Computed values

orthorhombic Ni₂CoSe₄ (Imma) was studied in r²SCAN, where its real part ε_1 of the complex permittivity for 633 nm light equals -0.29 and its imaginary part of the relative permittivity at 633 nm equals 19. The (100) face of orthorhombic BaGa₂Sb₂ (Pnma) (terminated by Ga over Ba) was studied in r2SCAN+rVV10, where its outward displacement of the outermost Ga atoms relative to the slab centre equals -0.41 angstrom. monoclinic Ge₂OF₅ (C2/m) was studied in r2SCAN shifted to the HSE06 gap, where its refractive index along a* (λ = 589 nm) equals 1.65, its refractive index n along [010] at λ = 589 nm equals 1.68 and its c-axis refractive index at 589 nm equals 1.68. Within r²SCAN, monoclinic ScAl₃BN₅ (Cm) (keeping the GaAl₃BN₅ lattice) is found to have an orientationally averaged effective hole mass (harmonic average) of 1.709 mₑ. monoclinic La₄SnAs₂Se (P2/m) was studied in r2SCAN+rVV10, where its spectral reflectance R(λ) at 450 nm equals 32 %, its spectral reflectance R(λ) at 550 nm equals 32 %, its spectral reflectance R(λ) at 633 nm equals 31 % and its spectral reflectance R(λ) at 650 nm equals 31 %. orthorhombic Sr₂UO₄ (Pbam) was studied in r2SCAN+U, where its calculated bandgap energy equals 1.33 eV. Within r2SCAN+U, the (001) surface of DyFeO3 (Pnma) (ending in O over 2 O and Dy) is found to have an outward displacement of the outermost O atoms relative to the slab centre of -1.35 angstrom. orthorhombic BiSeI (Pnma) was studied in BEEF-vdW, where its E_form equals -0.43 eV/atom. In experiments on it, the formation enthalpy is -102.7 kJ/mol, or -0.3548 eV/atom (powder, 298 K, EMF of concentration cells). cubic hafnium oxide (110) grown on cubic thallium bromide (110) was studied in r2SCAN+rVV10 with HSE06 band edges, where its band offset VBM(HfO₂) − VBM(TlBr) equals -0.70 eV and its band offset CBM(HfO₂) − CBM(TlBr) equals 2.88 eV. Within derived from r2SCAN and from the RPA on formation and cohesion (on r2SCAN's orbitals), MoAlB MAB phase is found to have an unsigned error in the DFT E_form relative to RPA of 0.03 eV/atom. Within r²SCAN, cubic Ag₃VO₄ (P4̄3n) is found to have an energy above the hull (EAH) of 33 meV atom⁻¹, an energy of cohesion of 4.31 eV/atom and a calculated density of 6.41 g/cm3. monolayer arsenene on CoSi2(111) was studied in r2SCAN+rVV10, where its energy per unit area to separate the interface into unrelaxed slabs equals 0.634 J m⁻², its interface distance d equals 2.46 angstrom, its contact work function equals 5.28 eV and its E_vac(with sheet) − E_vac(without sheet) equals -0.828 eV. tetragonal YRh₂Al₉ (I4₁/amd) was studied in r²SCAN, where its average Y Bader charge equals 1.60 e, its average Rh Bader charge equals -4.56 e and its average Al Bader charge equals 0.83 e. Within r2SCAN shifted to the HSE06 gap, rhombohedral CaZn₃(CO₃)₄ (R32) is found to have a static index of refraction (electronic only) of 1.71, a clamped-ion dielectric permittivity ε(∞) of 2.94, a n(589 nm) of 1.73, a long-wavelength Δn of 0.186, a birefringence value (Δn) at λ = 589 nm of 0.196 and an Abbe's number of 60. Indium on the molybdenum site in monoclinic Bi₃InMo₂O₁₂ (C2/c) was studied in r2SCAN with HSE06 band edges, where its triple acceptor level (2-/3-) above E_v equals 1.26 eV and its triple acceptor level (2-/3-) below E_c equals 2.70 eV. Within r²SCAN, tetragonal Ti₄RhIr (P4/mmm) is found to have a 3d orbital population per Ti atom (occupied states) of 2.9, a centroid of the occupied Ti 3d PDOS (E_F = 0) of -1.73 eV, a 4d orbital population per Rh atom (occupied states) of 8.3, a centroid of the occupied Rh 4d PDOS (E_F = 0) of -3.42 eV, a 5d orbital population per Ir atom (occupied states) of 8.0 and a centroid of the occupied Ir 5d PDOS (E_F = 0) of -3.72 eV.